r²SCAN+rVV10 gives the Th₂K₂Se₅(0 1 0) surface [Cmcm] a surface ionization energy of 3.17 eV.

DFT (LDA) gives AlZnRh₂ [P4/mmm] a volume of 12.8 Å³/atom.

r²SCAN+U gives BiFe2GaO6 [C2/c] an electrons per atom (filled shells, Ga 4s) of 0.5, a band centre from the valence band top (filled shells, Ga 4s) of -5.90 eV, an electrons per atom (filled shells, Ga 4p) of 0.7, a band centre from the valence band top (filled shells, Ga 4p) of -3.87 eV, an electrons per atom (filled shells, O 2p) of 5.1 and a band centre from the valence band top (filled shells, O 2p) of -2.80 eV.

DFT-r2SCAN gives Ru₅Si₃ [Pbam] a resistivity at 300 K of 76.0 μΩ cm.

an estimate of Ce³⁺'s light (r²SCAN+U ΔSCF and a learned potential's force constants) predicts that Nb₂Sr₄Rb₃Cs₃O₁₂ [C2/m] has an estimated Stokes shift of Ce³⁺ of 0.50 eV and an estimated width of each of Ce³⁺'s two emission bands at 300 K of 298 meV.

DFT-r2SCAN predicts that Sc₂MgF₈ [C2/m] has an electrons per atom (filled shells, Sc 3d) of 1.0, a band centre from the valence band top (filled shells, Sc 3d) of -2.44 eV, an electrons per atom (filled shells, F 2p) of 5.6 and a band centre from the valence band top (filled shells, F 2p) of -1.70 eV.

DFT-r2SCAN gives Pd6Ga2As [P-62m] a bulk modulus of 162 GPa.

DFT-r2SCAN gives Fe6AlSi [P4/mmm] a resistivity times mean free path along worst axis of 15.0 ×10⁻¹⁶ Ω m² and a spin polarisation of current of 61 %.

DFT-r2SCAN gives CuNa₄TeO₆ [C2/c] a hole mass (at 12° from the normal to the ab plane) of 3.2 m_e and a hole mass (at 12° from a) of 42 m_e.

r²SCAN with HSE06 band edges gives F incorporated on the O sublattice (F_O) in Ta₂Sr₄O₉ [P6₃/m] (12i site at (0.08, 0.35, 0.6), under the growth conditions most favorable for the defect) a formation energy with Fermi level in mid gap of -0.18 eV.

r²SCAN+rVV10 with HSE06 band edges predicts that a hexagonal MgB₂(0001) contact on TiO₂(112) (I4₁/amd) (remark: this method failed a lab check: a barrier's change between two metals on one substrate) has an electron barrier of 0.22 eV and a hole barrier of 3.37 eV.

DFT-r2SCAN predicts that the Be₅Pd(1 1 0) surface [F-43m] (outermost layer 2 Be, subsurface PdBe₃ and, on the other side, outermost layer PdBe₃, subsurface 2 Be) has a mean surface energy of 2.44 J/m² and a mean tensile surface stress averaged over directions of 1.0 N/m.

r²SCAN+rVV10 with HSE06 band edges gives a cubic PbS(110)/tetragonal Cu₂HgSiTe₄(110) heterostructure, fit 3 a valence offset (film less substrate) of 0.412 eV and a conduction offset (film less substrate) of 0.162 eV.

DFT-r2SCAN gives In₂ScBa [P4/mmm] a formation energy of -0.51 eV/atom.

r²SCAN+U gives V₂CaO₅ [Pmmn] an electron effective mass of 4.00 m_e.

DFT-r2SCAN gives Cr₂YS₄ [Imma] a volume of 20.4 Å³/atom.